{"formula": "Ba2Cd2Cu2S5", "sg": "C2/m", "case": "Vac_{S}, 2a (0, 0, 0)", "xc": "r²SCAN with HSE06 band edges", "remark": "further charges may be stable", "ZPL position for hole capture by a center of charge +1 [eV]": 1.19, "E_rel (h⁺ capture at q = +1) [eV]": 1.00, "mean phonon energy Eph for capture of a hole by the +1 charge state [meV]": 10, "lower bound on the Huang–Rhys factor S for hole capture in charge state +1": 99.0, "classical activation energy for non-radiative capture of a hole by the defect with charge +1 [eV]": 0.01}
{"formula": "AgInSnSe3", "sg": "Cmcm", "xc": "r²SCAN+rVV10", "zz component of the Sn electric-field-gradient tensor in its principal axis system [×10²¹ V/m²]": 14.4, "EFG asymmetry (Sn)": 0.95}
{"formula": "Al8Au5La2Si2", "sg": "Cmmm", "xc": "DFT (r2SCAN)", "E_form [eV atom⁻¹]": -0.67}
{"formula": "C4Si3Zr", "sg": "R3m", "xc": "optB88-vdW", "remark": "doubtful: it includes the strain energy of another functional's geometry", "E_form [eV atom⁻¹]": -0.15}
{"formula": "ordered NbSe0.5S0.5", "sg": "Pmm2", "case": "m/n superlattice, m = 4, n = 4", "xc": "PET-OMat-S (machine-learned potential)", "E_form [eV atom⁻¹]": -0.71}
{"formula": "Ba0.8Zr0.2O1.2 in contact with WSe2 monolayer", "xc": "r²SCAN with hybrid band edges", "remark": "a learned potential made the glass; this method failed its lab check", "conduction-band offset (insulator minus the semiconductor) [eV]": 2.661, "valence-band offset (semiconductor minus the insulator) [eV]": -0.219}
{"formula": "Rh3Si2Sr3", "sg": "Pnma", "xc": "DFT (r2SCAN)", "zz component of the Si electric-field-gradient tensor in its principal axis system [×10²¹ V/m²]": 2.15, "EFG asymmetry (Si)": 0.92}
{"formula": "IrTa8Ti2", "sg": "C2/m", "case": "193Ir Mössbauer resonance", "xc": "DFT (r2SCAN)", "Ir Mössbauer shift δ (w.r.t. Ir metal) [mm/s]": 1.38}
{"formula": "Ag3Li2O6Os", "sg": "C2/m", "xc": "r²SCAN shifted to the HSE06 gap", "computed E_onset − Eg [eV]": 0.10, "photon energy hν at the 10 per micron onset of direct absorption [eV]": 1.23, "direct absorption coefficient at 589 nm [per μm]": 35, "limiting efficiency of a 0.5-micrometre-thick solar cell based on the direct absorption spectrum [%]": 29.7}
{"formula": "amorphous SiO2", "case": "La on Si's site, mean over sites, Fermi level at the valence band's top, against double hcp La and Si", "xc": "DFT (r2SCAN)", "remark": "the same calculation in HSE06 failed its lab check; a learned potential made the glass", "formation energy E^f[X^q] at q = 0 [eV]": 2.63, "formation energy E^f[X^q] at q = -1 [eV]": 4.40}
{"formula": "Ba2BiO6Sb", "sg": "C2/m", "case": "Co_{Sb}, Δμ at the growth limit of lowest defect ΔHf", "xc": "r²SCAN with HSE06 band edges", "remark": "further charges may be stable", "E_f(q = -2, EF = E_VBM) [eV]": 3.29, "E_f(q = -3, EF = E_VBM) [eV]": 4.96, "E_f(q = -4, EF = E_VBM) [eV]": 8.41}
{"formula": "Al3In4MgSr2", "sg": "P-4m2", "xc": "DFT (r2SCAN)", "ε2^inter(3 eV)": 19, "ε2^inter(5 eV)": 3.8}
{"formula": "Hf5Mg", "sg": "P-62m", "case": "cell parameters taken from MgAg5", "xc": "HSE12", "density of electronic states g(E) within roughly 0.2 eV on either side of the Fermi level [states/eV per atom]": 0.354}
{"formula": "LaBiAl2O6", "sg": "Imm2", "xc": "DFT (r2SCAN)", "high-frequency dielectric constant": 4.96, "ionic part of the relative permittivity": 50.3, "refractive index (RI)": 2.23, "optical anisotropy Δn": 0.039, "below-bandgap Fresnel reflectance": 0.145, "electronic polarizability αe [Å³ per formula unit]": 14.9}
{"formula": "Ti4Ta3", "sg": "P21/m", "xc": "DFT (r2SCAN)", "Fermi-level DOS projected onto Ti 3d orbitals (per eV per Ti atom)": 1.12, "Fermi-level DOS projected onto Ta 5d orbitals (per eV per Ta atom)": 0.83}
{"formula": "C16 NiZr2", "xc": "PET-OMATPES (a learned potential that was trained on r²SCAN), at its own relaxed structure and not DFT's", "cell volume per atom [Å^3/atom]": 18.3, "expt.": "volume = 18.32 Å³/atom (diffraction)"}